First-principles data

O6PbPd2 (space group R-3) / r2SCAN+rVV10 / calculated least direct gap: 1.62 eV
Bi2Mn2Ra (space group I4/mmm) / r2SCAN+rVV10 / calculated least direct gap: 0.86 eV
Cs2Pt3S4 (space group Fmmm) / HSE06 / calculated least direct gap: 2.75 eV
AgSbO3 (space group R-3c) / HSE06 / calculated least direct gap: 1.05 eV; vs experiment: AgSbO3 (Fd-3m): band gap = 2.3 eV (powder, spectroscopic ellipsometry)
Cu2O5S (space group Fddd) / HSE06 / calculated least direct gap: 3.75 eV / density: 4.42 g/cm³; vs experiment: Cu2O5S (dolerophanite, C2/m): density = 4.171 g/cm³ (298 K, X-ray density, X-ray diffraction)
Cl6Cu2Zr (space group C2/m) / HSE06 / calculated least direct gap: 3.29 eV
Cs2SiP2 (space group Ibam) / HSE06 / calculated least direct gap: 2.36 eV
Ga9As7S2Cl2 (space group Imm2) / HSE06 / calculated least direct gap: 1.48 eV
VO2(OH) (space group Cc) / r2SCAN+rVV10 / calculated least direct gap: 1.42 eV
Cl2HSc (space group Immm) / HSE06 / calculated least direct gap: 3.87 eV
KLuO2 (space group R-3m) / HSE06 / calculated least direct gap: 5.56 eV
ClHSr (space group P4/nmm) / HSE06 / calculated least direct gap: 5.11 eV / density: 3.49 g/cm³ / energy above competing phases: -37 meV/atom; vs experiment: density = 3.48 g/cm³ (PbClF type, 298 K)
BeH6Li2Mg (space group P-1) / HSE06 / calculated least direct gap: 4.53 eV
Cu2Fe3F10 (space group C2/m) / r2SCAN+U / calculated least direct gap: 0.48 eV
CaNaSbTe3 (space group Cm) / HSE06 / calculated least direct gap: 1.66 eV
Cl2CsF (space group P4/mmm) / HSE06 / calculated least direct gap: 4.15 eV